Computed values

- Zr3RhPt2ZnAl2 (Amm2): r2SCAN incompressibility 162 GPa
- KFeAlH6 (No. 74): r2SCAN incompressibility 59 GPa
- stibnite-type bismuth sulfide: r²SCAN+rVV10 incompressibility 36 GPa [experiment: bulk modulus 36.6 GPa (pressure-volume equation of state)]
- BaYAgF6 (No. 163): r2SCAN incompressibility 47 GPa
- LaPtGa3 (No. 107): PBEsol incompressibility 99 GPa
- TcNi7 (No. 225): r2SCAN incompressibility 212 GPa
- La13Gd3O23 (P3m1): r2SCAN incompressibility 120 GPa
- rock-salt thorium mononitride (No. 225): r2SCAN incompressibility 186 GPa [experiment: bulk modulus 175 GPa (high-pressure X-ray diffraction)]
- RuRh4Pt5 (No. 123): r2SCAN incompressibility 261 GPa
- BaPtBi (No. 187): r2SCAN incompressibility 54 GPa
- TaTi2Al4 (No. 139): HSE06 incompressibility 135 GPa
- TiTa5C4 (C2/m): r2SCAN incompressibility 264 GPa